First-principles data

- monoclinic CoFeSeS3 (Pm), double counting: fixed, kelvin: 600: PBEsol+DMFT at 600 K with a fixed double counting magnetic ions' share of the states at the poorer edge of the gap by DMFT, taken as 0 if there is no gap or a wide band sets it 0.0 %, electronic heat capacity coefficient by DMFT 24.0 mJ/(mol K²)
- orthorhombic VO2 (Pbcn), double counting: following, kelvin: 600: PBEsol+DMFT at 600 K magnetic ions' share of the states at the poorer edge of the gap by DMFT, taken as 0 if there is no gap or a wide band sets it 0.0 %, electronic heat capacity coefficient by DMFT 21.9 mJ/(mol K²)
- rhombohedral LaNi3 (R-3m), double counting: fixed, kelvin: 600: PBEsol+DMFT at 600 K with a fixed double counting magnetic ions' share of the states at the poorer edge of the gap by DMFT, taken as 0 if there is no gap or a wide band sets it 0.0 %, electronic heat capacity coefficient by DMFT 17.6 mJ/(mol K²)
- tetragonal NaCo4O8 (I4/m), double counting: following, kelvin: 600: PBEsol+DMFT at 600 K magnetic ions' share of the states at the poorer edge of the gap by DMFT, taken as 0 if there is no gap or a wide band sets it 0.0 %, electronic heat capacity coefficient by DMFT 98 mJ/(mol K²)
- CoS2 (Pa-3), double counting: fixed, kelvin: 600: PBEsol+DMFT at 600 K with a fixed double counting magnetic ions' share of the states at the poorer edge of the gap by DMFT, taken as 0 if there is no gap or a wide band sets it 0.0 %, electronic heat capacity coefficient by DMFT 17.4 mJ/(mol K²) [experimental value: CoS2 (Pa-3): Sommerfeld coefficient 21.6 mJ/(mol K²) (single crystal)]
- Lu2Rh2O7 pyrochlore, double counting: following, kelvin: 600: PBEsol+DMFT at 600 K magnetic ions' share of the states at the poorer edge of the gap by DMFT, taken as 0 if there is no gap or a wide band sets it 0.0 %, electronic heat capacity coefficient by DMFT 85 mJ/(mol K²)
- Co9Se8 (Fm-3m): PBEsol+DMFT at 600 K with a fixed double counting magnetic ions' share of the states at the poorer edge of the gap by DMFT, taken as 0 if there is no gap or a wide band sets it 0.0 %, electronic heat capacity coefficient by DMFT 34 mJ/(mol K²)
- cubic perovskite SrRuO3, double counting: following, kelvin: 600: PBEsol+DMFT at 600 K magnetic ions' share of the states at the poorer edge of the gap by DMFT, taken as 0 if there is no gap or a wide band sets it 0.0 %, electronic heat capacity coefficient by DMFT 39.5 mJ/(mol K²) [experimental value: SrRuO3 (Pnma): Sommerfeld coefficient 30 mJ/(mol K²) (from 1 to 7 K, by relaxation calorimetry, on a polycrystal)]
- cubic CaCu3Rh4O12 (Im-3): PBEsol+DMFT at 600 K magnetic ions' share of the states at the poorer edge of the gap by DMFT, taken as 0 if there is no gap or a wide band sets it 0.0 %, electronic heat capacity coefficient by DMFT 48 mJ/(mol K²)
- cubic KRhO3 (Pm-3m), double counting: following, kelvin: 600: PBEsol+DMFT at 600 K magnetic ions' share of the states at the poorer edge of the gap by DMFT, taken as 0 if there is no gap or a wide band sets it 0.0 %, electronic heat capacity coefficient by DMFT 29.5 mJ/(mol K²)
- bilayer Ruddlesden-Popper Sr3Mo2O7, double counting: following, kelvin: 600: PBEsol+DMFT at 600 K magnetic ions' share of the states at the poorer edge of the gap by DMFT, taken as 0 if there is no gap or a wide band sets it 0.0 %, electronic heat capacity coefficient by DMFT 36 mJ/(mol K²)
- orthorhombic BaNi4S4 (Cmmm), double counting: fixed, kelvin: 600: PBEsol+DMFT at 600 K with a fixed double counting magnetic ions' share of the states at the poorer edge of the gap by DMFT, taken as 0 if there is no gap or a wide band sets it 0.0 %, electronic heat capacity coefficient by DMFT 52.2 mJ/(mol K²)
- cubic LiNi2O4 (Fd-3m), double counting: following, kelvin: 600: PBEsol+DMFT at 600 K magnetic ions' share of the states at the poorer edge of the gap by DMFT, taken as 0 if there is no gap or a wide band sets it 0.0 %, electronic heat capacity coefficient by DMFT 35.0 mJ/(mol K²)
- SrLaTiO4 (C2/m): PBEsol+DMFT at 600 K magnetic ions' share of the states at the poorer edge of the gap by DMFT, taken as 0 if there is no gap or a wide band sets it 0.0 %, electronic heat capacity coefficient by DMFT 26.6 mJ/(mol K²)
- monoclinic NiV3S6 (C2/m), double counting: fixed, kelvin: 600: PBEsol+DMFT at 600 K with a fixed double counting magnetic ions' share of the states at the poorer edge of the gap by DMFT, taken as 0 if there is no gap or a wide band sets it 0.0 %, electronic heat capacity coefficient by DMFT 61 mJ/(mol K²)
- Ni2V5S10 (C2/m), double counting: fixed, kelvin: 600: PBEsol+DMFT at 600 K with a fixed double counting magnetic ions' share of the states at the poorer edge of the gap by DMFT, taken as 0 if there is no gap or a wide band sets it 0.0 %, electronic heat capacity coefficient by DMFT 107 mJ/(mol K²)
- cubic AcNiO3 (Pm-3m): PBEsol+DMFT at 600 K magnetic ions' share of the states at the poorer edge of the gap by DMFT, taken as 0 if there is no gap or a wide band sets it 0.0 %, electronic heat capacity coefficient by DMFT 8.0 mJ/(mol K²)
- cubic KRuO3 (Pm-3m), double counting: following, kelvin: 600: PBEsol+DMFT at 600 K magnetic ions' share of the states at the poorer edge of the gap by DMFT, taken as 0 if there is no gap or a wide band sets it 0.0 %, electronic heat capacity coefficient by DMFT 15.0 mJ/(mol K²)
- NiAs-type TiSb (P6_3/mmc), double counting: fixed, kelvin: 600: PBEsol+DMFT at 600 K with a fixed double counting magnetic ions' share of the states at the poorer edge of the gap by DMFT, taken as 0 if there is no gap or a wide band sets it 0.0 %, electronic heat capacity coefficient by DMFT 6.6 mJ/(mol K²)
- monoclinic LuTi2Se4 (C2/m), double counting: fixed, kelvin: 600: PBEsol+DMFT at 600 K with a fixed double counting magnetic ions' share of the states at the poorer edge of the gap by DMFT, taken as 0 if there is no gap or a wide band sets it 0.0 %, electronic heat capacity coefficient by DMFT 25.9 mJ/(mol K²)
- tetragonal SrLaNiO4 (I4mm), double counting: following, kelvin: 600: PBEsol+DMFT at 600 K magnetic ions' share of the states at the poorer edge of the gap by DMFT, taken as 0 if there is no gap or a wide band sets it 0.0 %, electronic heat capacity coefficient by DMFT 7.7 mJ/(mol K²)
- cubic Ni8VS8 (Fm-3m), double counting: fixed, kelvin: 600: PBEsol+DMFT at 600 K with a fixed double counting magnetic ions' share of the states at the poorer edge of the gap by DMFT, taken as 0 if there is no gap or a wide band sets it 0.0 %, electronic heat capacity coefficient by DMFT 15.3 mJ/(mol K²)